First-principles data

With PBEsol+DMFT, we obtain for TiAu3Zn2 [P4/mmm] a Sommerfeld constant of 14.634 mJ/(mol K²).
With r²SCAN, we obtain for FeB-type YPt [Pnma] a formation energy relative to the convex hull of 0.0 meV per atom, an E_coh of 6.25 eV/atom, a total DOS at the Fermi energy of 0.57 per eV per atom, a γ_band of 2.68 mJ/(mol K²), a mass density of 10.69 g/cm^3 and a ΔH_f (incl. SOC) of -1.317 eV/atom. In experiments on it, the formation enthalpy is -208 kJ/mol (powder, direct synthesis calorimetry at 1473 K).
With r²SCAN, we obtain for Mn2Al [I4/mmm] a formation energy relative to the convex hull of 38 meV per atom, an E_coh of 3.54 eV/atom, a total DOS at the Fermi energy of 0.77 per eV per atom, a γ_band of 5.43 mJ/(mol K²) and a mass density of 5.61 g/cm^3.
Calculations on Zr2SnC MAX phase [P6_3/mmc] with r²SCAN yield an entropy of lattice vibrations at 50 K of 9.2 J/(mol K), an entropy of lattice vibrations at 100 K of 33.2 J/(mol K), an entropy of lattice vibrations at 200 K of 76.4 J/(mol K), an entropy of lattice vibrations at 298 K of 108.4 J/(mol K), an entropy of lattice vibrations at 600 K of 172.0 J/(mol K) and an entropy of lattice vibrations at 1000 K of 221.6 J/(mol K).